amorphous Ge18Te66Se16 by r²SCAN+rVV10 (remark: a learned potential made the glass; its conductivities tend to be high) → Cahill-Watson-Pohl minimum thermal conductivity at T = 300 K 0.22 W m⁻¹ K⁻¹, high-temperature k_min from the Cahill model 0.23 W m⁻¹ K⁻¹, longitudinal sound speed c_L 2.10 km/s, transverse sound speed c_T 1.12 km/s
silver hexafluorotantalate [Ia-3] by r²SCAN+rVV10 → ρ 5.94 g/cm^3, formation energy ΔE_cp relative to the most competing phases -36 meV per atom, cohesive energy (E_coh) 5.05 eV/atom
Ho5Tc2O12 [C2/m] by r2SCAN meta-GGA → separation of the two highest valence bands in the VBM spin channel 0.06 eV
ordered Sr0.5Ca0.5PbCl4 [P2/m] by r²SCAN+rVV10 → d_NN(Ca–Cl) 2.74 Å, d_NN(Sr–Cl) 2.87 Å, d_NN(Pb–Cl) 2.89 Å
Ba6In2O [P2_1/c] by r2SCAN meta-GGA → ΔH_f -0.9 eV/atom
BaAg2SnSe2S2 [C2], valence-band holes by HSE06+SOC → maximum power factor divided by relaxation time at 300 K 2.8 ×10¹⁰ W/(m K² s), maximum power factor divided by relaxation time at 600 K 7.7 ×10¹⁰ W/(m K² s), maximum power factor divided by relaxation time at 900 K 14 ×10¹⁰ W/(m K² s)
NASICON-type NZP, valence-band holes by r²SCAN+SOC → maximum power factor divided by relaxation time at 300 K 7.2 ×10¹⁰ W/(m K² s), maximum power factor divided by relaxation time at 600 K 13 ×10¹⁰ W/(m K² s), maximum power factor divided by relaxation time at 900 K 13 ×10¹⁰ W/(m K² s)
FePt2Cu [Pmmm] by r2SCAN meta-GGA → Fe 3d partial density of states at the Fermi level per eV per Fe atom 0.76, Pt 5d partial density of states at the Fermi level per eV per Pt atom 0.27, Cu 3d partial density of states at the Fermi level per eV per Cu atom 0.15
BaSmAuTe3 [Cmcm] by r²SCAN+rVV10 → m_h* along a 0.18 m_0, hole effective mass along [001] 0.71 m_0, hole effective mass along the b axis 0.74 m_0
YNb3(PO4)6 [R3] by r2SCAN meta-GGA → static relative permittivity 11
SmZnGa [P6_3/mmc] by r2SCAN meta-GGA → volume 21 Å³/atom
BaPdBi2 [Cmcm] by r²SCAN+rVV10 → density of states at the Fermi level 0.32 per eV per atom
Bi12TiO20 [I23], Ti on Bi's site by r²SCAN with HSE06 band edges (remark: further charges may be stable) → no-phonon line energy for hole trapping by the defect in charge state 0 2.93 eV, relaxation energy for hole capture in charge state 0 0.99 eV, average phonon energy ⟨ħω⟩ for hole trapping at a defect of charge 0 65 meV, Huang–Rhys factor S (lower bound, hole capture, q = 0) 15.2, ΔE_b (classical, nonradiative hole capture, q = 0) 0.94 eV, emission peak energy for radiative hole capture in charge state 0 1.94 eV
ordered Cd0.125Zn0.875O [P3m1], under biaxial strain of -1% in the (11-20) plane by DFT (PBEsol) → volume 12 Å³/atom
TlSn2(PO4)3 [R-3c] by r2SCAN meta-GGA → ΔH_f -2.1 eV/atom
Sc6BiO12 [R-3] by BLYP → electronic density of states near the Fermi level (within about 0.4 eV) 0.560 states/eV per atom
Zn2InPS2 [P3m1] by r²SCAN+rVV10 → elastic shear modulus 33 GPa, Young's modulus (Y) 86 GPa
B3 beryllium telluride, neutral vacancy on the tellurium sublattice (V_Te), under tellurium-rich conditions by r2SCAN meta-GGA → unrelaxed formation energy E_f 4.94 eV, change in net magnetic moment 0.0 Bohr magnetons
Li4Pd3 [I4/mmm] by vdW-DF-cx → ρ 6.18 g/cm^3, formation energy ΔE_cp relative to the most competing phases 27 meV per atom, DOS at the Fermi level 0.24 per eV per atom
La2Ru3CoGa4 [P-4m2] by DFT (PBEsol) → incompressibility 117 GPa
KNa2PO4 [Pna2_1] by r2SCAN meta-GGA → static relative permittivity 6
calcium cyanamide [R-3m] by r2SCAN meta-GGA → magnetization M 0.0 Bohr magnetons per atom
HfNbAu6 [C2/m] by r2SCAN meta-GGA → intensity reflection coefficient at 450 nm 43 %, intensity reflection coefficient at 550 nm 47 %, intensity reflection coefficient at 633 nm 51 %, intensity reflection coefficient at 650 nm 52 %
amorphous Ta2O5–Nb2O5–Bi2O3–GeO2 (55 mol% Ta2O5, 15.3 mol% Nb2O5, 9.9 mol% Bi2O3, 19.8 mol% GeO2) by r²SCAN with HSE06's shift (remark: a learned potential made the glass) → calculated optical gap E_opt from Tauc extrapolation 4.335 eV, RI at 633 nm 2.087
MoCo3 [R-3m] by EAM (force field) → volume 12 Å³/atom; vs observed: MoCo3 (P63/mmc): volume = 11.69 Å³/atom (diffraction)
amorphous As13Sb10Te77 (at.%) by r²SCAN+rVV10 → mass density 5.695 g/cm^3, mean number of nearest neighbours 2.420, avg. bond length 2.806 Å, energy of formation 0.090 eV/atom
La10Ge3Sb3 [P-62m] by r2SCAN meta-GGA → mean La Bader volume 27.9 Å³, mean Ge Bader volume 36.8 Å³, mean Sb Bader volume 40.2 Å³
Ba2Mn2FeCoP4 [C222] by DFT (PBEsol) → electronic density of states near the Fermi level (within about 0.2 eV) 0.686 states/eV per atom
CuAlSnS4 [Imma], Sn-119 Mossbauer data by r2SCAN meta-GGA → Sn isomer shift δ (vs. CaSnO3 or SnO2) 1.23 mm/s, tin quadrupole splitting Δ 0.21 mm/s, V_zz(Sn) -2.46 ×10²¹ V/m², Sn-site field-gradient asymmetry parameter 0.40
CsPbCuS2 [P2/c] by r²SCAN+rVV10 → V_zz(Cs) 4.64 ×10²¹ V/m², Cs-site field-gradient asymmetry parameter 0.87, magnitude of e²qQ/h at the Cs site 0.385 MHz, maximum cesium nuclear quadrupole resonance (NQR) frequency 0.076 MHz, V_zz(Pb) 30.8 ×10²¹ V/m², Pb-site field-gradient asymmetry parameter 0.07
Sr2InSbO6 [P2_1/c] by r2SCAN meta-GGA → electron Fröhlich coupling constant 1.80, binding energy of the electron polaron 108 meV, electron polaron effective mass 0.53 m_0, dimensionless Fröhlich hole–phonon coupling constant 4.43, binding energy of the hole polaron 278 meV, polaron mass for holes 7.0 m_0
Mg2PtIn8 [P4/mmm] by r2SCAN meta-GGA → L* 94, a* value 0.00, b* 0.00, chroma C* 0.00